First-principles data

LiInRh₄O₈ (space group F-43m, No. 216) by r²SCAN -> volume per atom 11.6 Å3/atom
CsKAu₄P₂ (space group I-4m2, No. 119) by r2SCAN+rVV10 -> volume per atom 31.1 Å3/atom
MnO (space group P6₃mc, No. 186) by HSE (remark: not the ground state) -> volume per atom 13.7 Å3/atom; vs measured: MnO (Fm-3m): volume 10.96 Å³/atom (diffraction)
Rb₅Ag₄₂ (space group Cmmm, No. 65) by r2SCAN+rVV10 -> volume per atom 24.8 Å3/atom
CuNbW₂Se₆ (space group P6₃/mcm, No. 193) by r2SCAN+rVV10 -> volume per atom 19.3 Å3/atom
Pt₂IrSe₆ (space group C2/m, No. 12) by r2SCAN+rVV10 -> volume per atom 21.8 Å3/atom
SrCuGe₃ (space group Cmmm, No. 65) by r²SCAN -> volume per atom 20.5 Å3/atom
Rb₂ThAu₂Te₄ (space group C2/m, No. 12) by MS0 (remark: doubtful: it relaxed to a cell whose proportions differ from the given one's by over 8%) -> volume per atom 36.8 Å3/atom
Sr₈Mo₆O₂₁ (space group R3, No. 146), without spin polarization by r²SCAN -> volume per atom 13.2 Å3/atom
Ag₄SnP₁₀ (space group R3m, No. 160) by r²SCAN -> volume per atom 20.2 Å3/atom
Cs₃CeCu₂Cl₉ (space group P-3m1, No. 164) by r2SCAN+rVV10 -> volume per atom 27.2 Å3/atom
Zn3Si2GeP6 (space group C2) by GGA-PBEsol -> volume per atom 19.0 Å3/atom